Simulation summary

| Compound | Symmetry | Case | Functional | Remark | Result | measured |
|---|---|---|---|---|---|---|
| molybdenite (moly disulfide) | P63/mmc, #194 | sulfur-site carbon neighboring sulfur-site selenium | r²SCAN | C_S–Se_S(-2) has its parts in two layers | pairing energy ((C_S-Se_S)⁻² from C_S⁻² + Se_S⁰, > 0 is attractive) 0.03 eV | - |
| Ca2RuO4 | Cmce | at 8 GPa | GGA-PBEsol | - | density of states within about 0.4 eV of the Fermi energy 0.406 states/eV per atom; DOS spin polarization near EF -6.25 %; maximum local spin moment 0.691 μB | Ca2RuO4 (Pbca): ordered moment = 1.3 μB (for Ru, by neutron diffraction, on a powder) |
| Ba3V2Se8 | I-43d, #220 | - | r²SCAN | - | bulk modulus K 21 GPa | - |
| SnRuSbO6 | P42nm, #102 | - | r²SCAN | - | mean Ru spin moment together with the spin it induces in its surroundings 1 μB | - |
| BaGeOF4 | Pbcm, #57 | oxygen self-interstitial, defect formation energy minimized over growth conditions | r²SCAN with HSE06 band edges | - | ΔHf (EF = E_VBM + Eg/2) 3.13 eV | - |
| CuCrSbO6 | P42nm, #102 | at 300 kelvin | r²SCAN+U | - | third-order anharmonic force in classically sampled thermal configurations as a percent of the harmonic force 14; % of heat-carrying phonon scattering from 4ph processes 3; tunnelling contribution as a percentage of thermal conductivity 3 | - |
| La2FeAl | Cm, #8 | - | r²SCAN + spin-orbit coupling | - | magnetocrystalline anisotropy energy per unit volume 0.46 MJ/m³; MCA energy 0.32 meV per magnetic atom; spin part of the magnetisation 0.14 T | - |
| YPaV2O8 | I-4m2, #119 | - | r²SCAN shifted to the HSE06 gap | - | n(E ⊥ c) at 589 nm 2.88; refractive index along the c axis at 589 nm 2.85 | - |
| MnCoB2 | Pmc21 | - | r²SCAN | - | computed band gap 0.00 eV | - |
| Mg2IrH5 | I4mm | - | r²SCAN | - | electron effective mass 0.53 m_e | - |
| Tm2Cu2In | P4/mbm, #127 | - | r²SCAN | - | slope of ω(P) for the highest-energy phonon 3.7 cm-1/GPa; mode Grüneisen parameter γ(ω_max) 1.65; smallest Gruneisen parameter of phonon modes at 50 cm-1 and above 0.9; K 83 GPa | - |
| ThGeO4 | I41/amd | - | r²SCAN | - | bulk modulus K 169 GPa | bulk modulus = 166 GPa (zircon, powder, 298 K, third-order Birch-Murnaghan fit, high-pressure XRD) |